Calculated properties

crystal  space group  method  Sommerfeld coefficient γ [mJ/(mol K²)]  observed
tetragonal SrPd2P2  I4/mmm  PBEsol with the coupling to phonons  6.27  Sommerfeld coefficient 6.15 mJ/(mol K²) (by low-temperature heat capacity, on a single crystal)
fluorite-type CoSi2  -  PBEsol with the coupling to phonons  3.30  Sommerfeld coefficient 3.69 mJ/(mol K²) (low-temperature specific heat)
hexagonal NbC  P6_3/mmc  PBEsol with the coupling to phonons  1.86  NbC (Fm-3m): Sommerfeld coefficient 2.6 mJ/(mol K²) (low-temperature specific heat)
rock-salt TiN  Fm-3m  PBEsol with the coupling to phonons  3.14  Sommerfeld coefficient 2.5 mJ/(mol K²) (low-temperature specific heat)